DFT results

Compound & Space group & Method & Result & observed \\
\hline
Mg2PtSn2 & P-1, #2 & DFT (r2SCAN) & elastic constant (C45) -0.4 GPa; elastic constant (C46) -0.1 GPa; elastic constant (C56) 2.0 GPa & - \\
MnCo4Ga3 & Pmmm, #47 & DFT (r2SCAN) & elastic constant (C44) 66.9 GPa; elastic constant (C55) 139 GPa; elastic constant (C66) 135 GPa & - \\
alpha-V5As3 & - & DFT (r2SCAN) & elastic constant (C11) 243 GPa; elastic constant (C12) 68.4 GPa; elastic constant (C13) 49.0 GPa; elastic constant (C33) 229 GPa; elastic constant (C44) 82.7 GPa; elastic constant (C66) 109 GPa & - \\
Lu5Ru2O12 & C2/m, #12 & DFT (r2SCAN) & elastic constant (C11) 338 GPa; elastic constant (C12) 103 GPa; elastic constant (C13) 130 GPa; elastic constant (C22) 344 GPa; elastic constant (C23) 94.7 GPa; elastic constant (C33) 311 GPa & - \\
K2Cr3Cl2F6 & P21/c, #14 & r2SCAN+U & elastic constant (C11) 51.9 GPa; elastic constant (C12) 28.6 GPa; elastic constant (C13) 39.0 GPa; elastic constant (C22) 65.9 GPa; elastic constant (C23) 26.4 GPa; elastic constant (C33) 68.0 GPa & - \\
CaNiIn6 & P4/mmm, #123 & DFT (r2SCAN) & elastic constant (C11) 87.5 GPa; elastic constant (C12) 34.2 GPa; elastic constant (C13) 44.5 GPa; elastic constant (C33) 87.4 GPa; elastic constant (C44) 24.8 GPa; elastic constant (C66) 28.8 GPa & - \\
V6SiC3 & P21/m, #11 & DFT (r2SCAN) & elastic constant (C44) 142 GPa; elastic constant (C55) 109 GPa; elastic constant (C66) 131 GPa; elastic constant (C15) 5.8 GPa; elastic constant (C25) 12.2 GPa; elastic constant (C35) -52.3 GPa & - \\
Y4ZnSi3 & Pmm2, #25 & DFT (r2SCAN) & elastic constant (C11) 167 GPa; elastic constant (C12) 58.5 GPa; elastic constant (C13) 30.9 GPa; elastic constant (C22) 142 GPa; elastic constant (C23) 49.5 GPa; elastic constant (C33) 172 GPa & - \\
LaRuSn & C2/m, #12 & DFT (r2SCAN) & elastic constant (C44) 42.8 GPa; elastic constant (C55) 26.9 GPa; elastic constant (C66) 51.0 GPa; elastic constant (C15) 3.5 GPa; elastic constant (C25) 5.4 GPa; elastic constant (C35) -26.2 GPa & - \\
La3Ni4Si2 & C2/m, #12 & DFT (r2SCAN) & elastic constant (C11) 115 GPa; elastic constant (C12) 49.3 GPa; elastic constant (C13) 65.0 GPa; elastic constant (C22) 144 GPa; elastic constant (C23) 61.1 GPa; elastic constant (C33) 125 GPa & - \\
Y3ScC2 & C2/m, #12 & r2SCAN+rVV10 & elastic constant (C44) 32.1 GPa; elastic constant (C55) 56.5 GPa; elastic constant (C66) 41.7 GPa; elastic constant (C15) -0.9 GPa; elastic constant (C25) -14.7 GPa; elastic constant (C35) -24.6 GPa & - \\
C4H16In2N2S7Sb2 & C2/c, #15 & r2SCAN+rVV10 & elastic constant (C44) 6.4 GPa; elastic constant (C55) 9.0 GPa; elastic constant (C66) 8.8 GPa; elastic constant (C15) -0.5 GPa; elastic constant (C25) -0.3 GPa; elastic constant (C35) 1.0 GPa & - \\
SrYAgTe3 & Cmcm, #63 & r2SCAN+rVV10 & elastic constant (C11) 84.4 GPa; elastic constant (C12) 30.3 GPa; elastic constant (C13) 21.2 GPa; elastic constant (C22) 65.5 GPa; elastic constant (C23) 25.3 GPa; elastic constant (C33) 73.8 GPa & - \\
pyrochlore Dy2Ru2O7 & - & DFT (r2SCAN) & elastic constant (C11) 347 GPa; elastic constant (C12) 147 GPa; elastic constant (C44) 96.2 GPa & - \\
In2Ga4Sn3 & C2/m, #12 & DFT (r2SCAN) & elastic constant (C46) -6.7 GPa & - \\
CaLaAl3O7 & Cmm2, #35 & DFT (r2SCAN) & elastic constant (C11) 215 GPa; elastic constant (C12) 69.2 GPa; elastic constant (C13) 64.1 GPa; elastic constant (C22) 247 GPa; elastic constant (C23) 79.1 GPa; elastic constant (C33) 200 GPa & - \\
SrNiZn2 & Cmcm & DFT (r2SCAN) & elastic constant (C44) 16.7 GPa; elastic constant (C55) 34.7 GPa; elastic constant (C66) 20.8 GPa & - \\
wurtzite ZnS & P63mc & DFT (r2SCAN) & elastic constant (C11) 128 GPa; elastic constant (C12) 58.8 GPa; elastic constant (C13) 44.8 GPa; elastic constant (C33) 152 GPa; elastic constant (C44) 29.6 GPa & C11 122 GPa (single crystal, ultrasonic), C12 60 GPa (single crystal, ultrasonic), C13 50.9 GPa, C33 140 GPa (single crystal, ultrasonic), C44 28.6 GPa \\
Cs3Ag3Sb2 & R-3m, #166 & r2SCAN+rVV10 & elastic constant (C11) 30.1 GPa; elastic constant (C12) 13.6 GPa; elastic constant (C13) 13.8 GPa; elastic constant (C33) 37.7 GPa; elastic constant (C44) 9.2 GPa; elastic constant (C14) -4.9 GPa & - \\
CaTm2S4 & Pnma, #62 & DFT (r2SCAN) & elastic constant (C44) 23.7 GPa; elastic constant (C55) 37.9 GPa; elastic constant (C66) 46.9 GPa & - \\
Ba2MgZn2 & C2/c, #15 & DFT (r2SCAN) & elastic constant (C46) -2.0 GPa & - \\
ZnAlON & Pmc21 & DFT (r2SCAN) & elastic constant (C11) 298 GPa; elastic constant (C12) 126 GPa; elastic constant (C13) 98.5 GPa; elastic constant (C22) 264 GPa; elastic constant (C23) 83.9 GPa; elastic constant (C33) 286 GPa & - \\
BaBi6O4(AsO4)4 & P-1, #2 & DFT (r2SCAN) & elastic constant (C45) 1.2 GPa; elastic constant (C46) 0.4 GPa; elastic constant (C56) 3.1 GPa & - \\
MgRhIr2 & Imm2, #44 & DFT (r2SCAN) & elastic constant (C44) 96.4 GPa; elastic constant (C55) 132 GPa; elastic constant (C66) 87.7 GPa & - \\
Ru2ZnSi & Cmcm, #63 & DFT (r2SCAN) & elastic constant (C11) 292 GPa; elastic constant (C12) 110 GPa; elastic constant (C13) 218 GPa; elastic constant (C22) 297 GPa; elastic constant (C23) 197 GPa; elastic constant (C33) 321 GPa & - \\
BaMo(PO4)2 & P-1, #2 & r2SCAN+U & elastic constant (C45) -3.1 GPa; elastic constant (C46) 2.1 GPa; elastic constant (C56) -1.7 GPa & - \\
BaFeF4 & Cmc21, #36 & PBEsol+U & elastic constant (C11) 143 GPa; elastic constant (C12) 39.3 GPa; elastic constant (C13) 54.9 GPa; elastic constant (C22) 74.7 GPa; elastic constant (C23) 37.8 GPa; elastic constant (C33) 65.7 GPa & - \\
CaB4O6F2 & P-1, #2 & DFT (r2SCAN) & elastic constant (C11) 145 GPa; elastic constant (C12) 22.1 GPa; elastic constant (C13) 30.6 GPa; elastic constant (C22) 203 GPa; elastic constant (C23) 11.0 GPa; elastic constant (C33) 63.0 GPa & - \\
Sc4Ir5Al & P4/mmm & DFT (r2SCAN) & elastic constant (C11) 279 GPa; elastic constant (C12) 157 GPa; elastic constant (C13) 140 GPa; elastic constant (C33) 297 GPa; elastic constant (C44) 95.9 GPa; elastic constant (C66) 101 GPa & - \\
CuZnMo2O8 & P1, #1 & DFT (r2SCAN) & elastic constant (C11) 128 GPa; elastic constant (C12) 71.9 GPa; elastic constant (C13) 55.6 GPa; elastic constant (C22) 97.3 GPa; elastic constant (C23) 46.2 GPa; elastic constant (C33) 90.4 GPa & - \\
CePO4 & P21/c, #14 & r2SCAN+U & elastic constant (C46) -12.6 GPa & - \\
Cu2As2Se5 & C2/m, #12 & r2SCAN+rVV10 & elastic constant (C11) 35.8 GPa; elastic constant (C12) 21.9 GPa; elastic constant (C13) 15.0 GPa; elastic constant (C22) 89.8 GPa; elastic constant (C23) 22.9 GPa; elastic constant (C33) 78.4 GPa & - \\